How well do first-principles methods describe fayalite (Fe2SiO4)?

Density
- calculated, r²SCAN+U: 4.37 g/cm³
- calculated, r²SCANh: 4.46 g/cm³
- calculated, r²SCAN+rVV10: 4.5 g/cm³
- calculated, HSE06: 4.4 g/cm³
- calculated, r2SCAN: 4.46 g/cm³
- lab: 4.39 g/cm³ (fayalite, specific gravity)

Debye temperature
- calculated, r²SCAN+U: 487 K
- lab: 700 K (olivine, calorimetric, approximate value)

Bulk modulus
- calculated, r2SCAN: 140 GPa
- calculated, r²SCAN+D4: 144 GPa
- calculated, r²SCAN0: 148 GPa
- calculated, HSE06: 136 GPa
- calculated, PBE+U: 119 GPa
- calculated, r²SCANh: 144 GPa
- calculated, PBE0: 137 GPa
- calculated, LDA, Reuss's bound, as under hydrostatic pressure: 145 GPa
- calculated, r²SCAN+U: 138 GPa
- calculated, HSEsol: 148 GPa
- calculated, LDA: 156 GPa
- calculated, r²SCAN+rVV10: 145 GPa
- calculated, MS2: 187 GPa
- lab: 134 GPa (fayalite (olivine), single crystal, 298 K, adiabatic)

Poisson's ratio
- calculated, r²SCAN+U: 0.35
- calculated, HSE06: 0.352
- calculated, PBE0: 0.351
- calculated, r²SCAN+rVV10: 0.348
- calculated, r²SCAN0: 0.339
- calculated, r²SCANh: 0.346
- calculated, MS2: 0.283
- calculated, PBE+U: 0.377
- calculated, r2SCAN: 0.348
- calculated, HSEsol: 0.341
- calculated, r²SCAN+D4: 0.346
- calculated, LDA: 0.335
- lab: 0.336 (olivine, single crystal, 298 K, Hill average of single-crystal constants, resonance)
- lab: 0.332 (295 K, Voigt-Reuss-Hill average of measured elastic constants)

Mean speed of sound
- calculated, r²SCAN+U: 3.64 km/s
- lab: 3.786 km/s (measured elastic constants)

Formation energy
- calculated, r²SCAN+rVV10: -2.045 eV/atom
- calculated, PBEsol: -1.664 eV/atom
- calculated, r²SCAN+D4: -2.06 eV/atom
- calculated, MS2: -1.818 eV/atom
- calculated, vdW-DF-cx: -1.721 eV/atom
- calculated, HSE06: -2.173 eV/atom
- calculated, vdW-DF2: -1.921 eV/atom
- calculated, PBE: -1.642 eV/atom
- calculated, revPBE: -1.535 eV/atom
- calculated, LDA: -1.818 eV/atom
- calculated, PBE0: -2.169 eV/atom
- calculated, r2SCAN: -2.009 eV/atom
- calculated, B3LYP: -2.231 eV/atom
- calculated, r²SCAN0: -2.418 eV/atom
- lab: -1480 kJ/mol, or -2.191 eV/atom (formation enthalpy, orthorhombic)
- lab: -1479.9 kJ/mol, or -2.1912 eV/atom (formation enthalpy, fayalite, 298 K)
- lab: -1481.6 kJ/mol, or -2.1937 eV/atom (formation enthalpy, fayalite, 298.15 K)

Néel temperature
- calculated, r²SCAN+U: 37 K
- lab: 65 K (fayalite (olivine), approximate value)
- lab: 64.9 K (olivine, heat capacity)
- lab: 65.1 K (fayalite, single crystal, neutron diffraction)
- lab: 66 K (fayalite)

Curie-Weiss temperature
- calculated, r²SCAN+U: -62 K
- lab: -37 K (fayalite)

Lattice thermal conductivity at 300 K
- calculated, r²SCAN+U: 4 W/(m K)
- lab: 3.16 W/(m K) (thermal conductivity, fayalite)
- lab: 3 W/(m K) (thermal conductivity, fayalite, 293 K)

Static dielectric constant
- calculated, r²SCAN+U and HSE06: 8.75
- lab: 8.8 (along c, two-terminal capacitance at 1 MHz)
- lab: 8.92 (along a, two-terminal capacitance at 1 MHz)
- lab: 8.58 (along b, two-terminal capacitance at 1 MHz)